Computed values

- Zr3S5Te (No. 156), +3% strain along the [11-20] axis, no transverse cell relaxation: DFT (LDA) calculated energy band gap 0.00 eV
- Tl3Y3UTe8 (thallium yttrium uranium telluride) (No. 166): r²SCAN+rVV10 saturation magnetic polarisation Js 0.043 T
- intermetallic Er2Ni2Sn (No. 71): DFT-PBEsol (remark: not the ground state) DOS within ~0.2 eV of EF 2.984 states/eV per atom, spin polarization near the Fermi level -81.65 %, largest atomic spin magnetic moment 2.543 μ_B
- SrNiSi3 (I4mm), (001) surface, ending in half a plane of Sr over Si and, on the other side, ending in half a plane of Sr over Ni: DFT-r2SCAN surface energy averaged over both terminations 1.24 J/m², azimuthally averaged mean surface stress (tensile > 0) 0.5 N/m
- In3Te2Se (No. 139): r²SCAN+rVV10 unscreened plasma frequency 6.13 eV, Fermi-surface rms average of vF 9.60 ×10⁵ m/s, resistivity–mean free path product (ρλ) 12.9 ×10⁻¹⁶ Ω m², lowest free-carrier plasma energy 5.92 eV, plasma frequency along the direction where it is highest 6.23 eV, ρλ along the most favorable axis 12.6 ×10⁻¹⁶ Ω m²
- LaRhPtP (lanthanum rhodium platinum phosphide) (No. 129): DFT-r2SCAN occupation n_5d per Pt atom 8.9, Pt 5d-band center vs. EF (occupied states) -3.31 eV, occupation n_3p per P atom 3.4, P 3p-band center vs. EF (occupied states) -5.31 eV
- BaHo2CuO5 (Pnma): PBE0 heat of formation -2.88 eV per atom
- wurtzite AlP (No. 186), P = 6 GPa: DFT-HSE06 calculated energy band gap 2.62 eV; vs lab value: AlP (phase not stated) at ambient pressure: band gap 2.45 eV (approximate)
- BeCdSi2As4 (No. 82), holes: HSE06 + spin-orbit coupling thermopower S with 1e+18 carriers/cm³ at 900 K 662 uV/K, thermopower S with 1e+19 carriers/cm³ at 900 K 466 uV/K, thermopower S with 1e+20 carriers/cm³ at 900 K 281 uV/K, thermopower S with 1e+21 carriers/cm³ at 900 K 136 uV/K
- InCr(BF4)F2 (No. 1): r²SCAN+U E above hull 92 meV per atom, calculated density 3.28 g/cc
- VSi2 (Fddd), -0.5% biaxial strain in the (100) plane: DFT-PBEsol volume per atom 12.3 Å³/atom; vs lab value: unstrained VSi2 (P6422): volume 12.82 Å³/atom (diffraction)
- cubic BaTe(100)/monoclinic ZrSe3(001) heterojunction: r²SCAN+rVV10 with HSE06 band edges valence band discontinuity ΔEv (positive if higher in BaTe) 0.961 eV, conduction band discontinuity ΔEc (positive if higher in BaTe) 2.06 eV
- BaSn2VF8 (barium tin vanadium fluoride) (No. 2): r²SCAN+U one-dimensional rms displacement of Ba atoms at 0 K 0.043 angstrom, one-dimensional rms displacement of Sn atoms at 0 K 0.041 angstrom, one-dimensional rms displacement of V atoms at 0 K 0.044 angstrom, one-dimensional rms displacement of F atoms at 0 K 0.070 angstrom
- HfB4C2 (No. 139): DFT-r2SCAN calculated energy band gap 0.00 eV
- InGa6P7 (indium gallium phosphide) (No. 1), V_{P}⁰ (site 3 of 4), supercell of 28 atoms: DD-r²SCANH (remark: doubtful: the run may have ended in a false, metastable or unconverged electronic or spin state) calculated widest gap in the density of states around EF 1.311 eV, M_tot per cell 0.000 μ_B, largest atomic spin magnetic moment 0.000 μ_B
- intermetallic Ta2FeCo (No. 38): DFT-r2SCAN calculated density 14 g/cc